Calculated properties

hexagonal TaAg3 (P-6m2)
functional: rMS-RPBEl
density of states within about 0.2 eV of the Fermi energy: 0.469 states/eV per atom
mean Fermi speed: 6.468 10⁵ m/s

Mn3Pt (Pm-3m)
functional: r2SCAN
density of states within about 0.2 eV of the Fermi energy: 0.826 states/eV per atom
mean Fermi speed: 3.740 10⁵ m/s
DOS spin polarization near E_F: -11.32 %
maximum spin magnetic moment on a single atom: 3.428 Bohr magnetons
expt.: ordered moment 3 μB (for Mn, give or take 0.3, at 77 K, by neutron diffraction, on a powder)

Ti4MnIr, (110)-oriented slab, roughly 8 Å in thickness, outermost Ir sites occupied by Pt
functional: r2SCAN
density of states within about 0.2 eV of the Fermi energy: 0.886 states/eV per atom

monoclinic Au4Ag2Cd3 (C2/m), -2.4% biaxial strain parallel to (010)
functional: HSE06
density of states within about 0.2 eV of the Fermi energy: 0.273 states/eV per atom

tetragonal Mn2Co4AlGe (P4/mmm)
functional: r²SCAN+SOC
density of states within about 0.2 eV of the Fermi energy: 0.440 states/eV per atom
maximum spin magnetic moment on a single atom: 3.106 Bohr magnetons
maximum on-site orbital magnetic moment (absolute value): 0.015 Bohr magnetons

cubic Mn2CoSn (F-43m), under uniaxial strain of +2.4% in the [111] direction, other dimensions fixed
functional: WC
density of states within about 0.2 eV of the Fermi energy: 1.268 states/eV per atom
mean Fermi speed: 2.167 10⁵ m/s
DOS spin polarization near E_F: -57.98 %
maximum spin magnetic moment on a single atom: 3.215 Bohr magnetons

monoclinic HfNi3Si4 (Pm)
functional: HSE06
density of states within about 0.2 eV of the Fermi energy: 0.258 states/eV per atom

tetragonal WRhPt (I4mm)
functional: r2SCAN
density of states within about 0.2 eV of the Fermi energy: 0.704 states/eV per atom
mean Fermi speed: 5.324 10⁵ m/s

tetragonal MgInSnSb (P4mm), using the MgInSnBi cell parameters
functional: TM
remark: doubtful
density of states within about 0.2 eV of the Fermi energy: 0.410 states/eV per atom

Mg3HgAg2 (P4/mmm)
functional: SCAN
density of states within about 0.2 eV of the Fermi energy: 0.275 states/eV per atom

Pd3Ga2 (P-3m1), on the lattice of Au3Ga2
functional: PBEsol
density of states within about 0.2 eV of the Fermi energy: 0.574 states/eV per atom

trigonal CaLaPd2As2 (P-3m1)
functional: vdW-DF3-opt2
density of states within about 0.2 eV of the Fermi energy: 0.307 states/eV per atom

rhombohedral In4NP3 (R3m)
functional: optB88-vdW
density of states within about 0.2 eV of the Fermi energy: 0.071 states/eV per atom

tetragonal TiNi6Pb (P4/mmm), using the TiNi6Ge cell parameters
functional: WC
density of states within about 0.2 eV of the Fermi energy: 0.389 states/eV per atom

tetragonal TiCoAg (I4mm), at 7.5 gigapascals
functional: AM05
density of states within about 0.2 eV of the Fermi energy: 0.630 states/eV per atom
mean Fermi speed: 2.607 10⁵ m/s

rhombohedral Zr4MoN5 (R-3m)
functional: BEEF-vdW
density of states within about 0.2 eV of the Fermi energy: 0.481 states/eV per atom

tetragonal Y5CuIn4 (P4/mmm)
functional: AM05
density of states within about 0.2 eV of the Fermi energy: 0.721 states/eV per atom

tetragonal BeAg2SnTe4 (I-42m)
functional: MS-B86bl
density of states within about 0.2 eV of the Fermi energy: 0.143 states/eV per atom

tetragonal FeTi2BiO6 (I4mm), using the ScTi2BiO6 cell parameters
functional: PBEsol
density of states within about 0.2 eV of the Fermi energy: 0.579 states/eV per atom
DOS spin polarization near E_F: -38.62 %
maximum spin magnetic moment on a single atom: 3.380 Bohr magnetons

tetragonal TaMoRu4Rh2 (P4/mmm)
functional: BEEF-vdW
density of states within about 0.2 eV of the Fermi energy: 0.947 states/eV per atom

trigonal PbGeSi (P-3m1), +2.4% biaxial strain parallel to (0001)
functional: PBEsol
density of states within about 0.2 eV of the Fermi energy: 0.513 states/eV per atom
mean in-plane stress (negative in compression): 1.613 GPa

cubic TiAu3 (Pm-3m)
functional: HSE06
density of states within about 0.2 eV of the Fermi energy: 0.508 states/eV per atom
DOS spin polarization near E_F: 28.90 %
elastic stiffness constant C11: 156.2 GPa
elastic stiffness constant C12: 159.4 GPa
elastic stiffness constant C44: -32.71 GPa
maximum spin magnetic moment on a single atom: 1.637 Bohr magnetons

orthorhombic Sn2GeSi (Pmm2), at 0.5 gigapascals
functional: SCAN
density of states within about 0.2 eV of the Fermi energy: 0.044 states/eV per atom

Sc4Sb2PSe (P4/mmm)
functional: mBEEF
density of states within about 0.2 eV of the Fermi energy: 0.270 states/eV per atom

cubic Hf2NiIr (Fm-3m)
functional: r2SCAN
density of states within about 0.2 eV of the Fermi energy: 0.759 states/eV per atom

δ-TaNi3
functional: HSE06
density of states within about 0.2 eV of the Fermi energy: 0.386 states/eV per atom

GaAl3N3As (Cm), at 8 GPa
functional: HSE06
density of states within about 0.2 eV of the Fermi energy: 0.026 states/eV per atom

rhombohedral Au2GeSb (R3m)
functional: rev-vdW-DF2
density of states within about 0.2 eV of the Fermi energy: 0.456 states/eV per atom
mean Fermi speed: 8.575 10⁵ m/s

tetragonal MgMoAu2 (P4/mmm), using the MgMoIr2 cell parameters
functional: HSE06
density of states within about 0.2 eV of the Fermi energy: 0.264 states/eV per atom
mean Fermi speed: 8.724 10⁵ m/s

trigonal TaPt2Se3Te3 (P3m1)
functional: LDA
density of states within about 0.2 eV of the Fermi energy: 0.463 states/eV per atom

tetragonal Ru2Ga3 (I4/mmm), +0.75% [100] uniaxial strain
functional: HISS
density of states within about 0.2 eV of the Fermi energy: 0.231 states/eV per atom
energy relative to the unstrained structure: 0.611 meV atom⁻¹
axial stress under uniaxial loading (tensile positive): 1.946 GPa

tetragonal Sc2OsNi (P4/mmm)
functional: HSE06
remark: doubtful
density of states within about 0.2 eV of the Fermi energy: 0.287 states/eV per atom